Calculated properties

r2SCAN+rVV10 with HSE06 band edges run on Pt (111) [Fm3̄m] on a ThSiO₄ (100) [I4₁/amd] substrate (remark: this method failed a lab check: a barrier's change between two metals on one substrate) finished: Schottky barrier to the conduction band = 3.66 eV, Schottky barrier to the valence band = 3.14 eV
an estimate of Ce³⁺'s light (PBEsol ΔSCF and a learned potential's force constants) run on Al₅La₃O₁₂ garnet finished: estimated Stokes shift of the Ce³⁺ emission = 0.30 eV, estimated FWHM of each of the two Ce³⁺ emission bands at room temperature = 241 meV
r2SCAN meta-GGA run on cubic magnesium peroxide, (001) biaxial strain, ε = -1.5% finished: lowest zone-center optical phonon frequency (negative if imaginary) = 222.8 cm-1, average ε_∞ = 2.853, direction-averaged n(0) = 1.689
r2SCAN+U run on SrMoF₅ (strontium molybdenum fluoride) (space group C2/c, monoclinic) finished: Weiss temperature = -7.9 K
r2SCAN meta-GGA run on Ba₂CaNbO₆ (barium calcium niobium oxide) (space group Fm3̄m, cubic) finished: magnetic moment on the niobium atom = -0.04 μB, magnetic moment on the oxygen atom = 0.17 μB
r2SCAN meta-GGA run on MgZr₄N₅ (magnesium zirconium nitride) (space group I4/m, tetragonal) finished: square root of the c-axis mean-square displacement (MSD) of Mg at 298 K = 0.069 Å, root-mean-square displacement of magnesium perpendicular to the c axis at 298 K = 0.067 Å, square root of the c-axis mean-square displacement (MSD) of Zr at 298 K = 0.052 Å, root-mean-square displacement of zirconium perpendicular to the c axis at 298 K = 0.052 Å, square root of the c-axis mean-square displacement (MSD) of N at 298 K = 0.061 Å, root-mean-square displacement of nitrogen perpendicular to the c axis at 298 K = 0.061 Å
r2SCAN+U run on BaYFeO₄ (barium yttrium iron oxide) (space group Pnma, orthorhombic) (remark: without LO-TO splitting) finished: ω_max(Γ) = 703 cm-1
r2SCAN meta-GGA run on ordered Mg₀.₅Cd₀.₅Te (space group Cm, monoclinic) finished: powder SHG coefficient = 24.2 pm/V, maximum SHG coefficient d for parallel pump and harmonic polarizations = 33.8 pm/V, Miller's ratio = 0.190 pm/V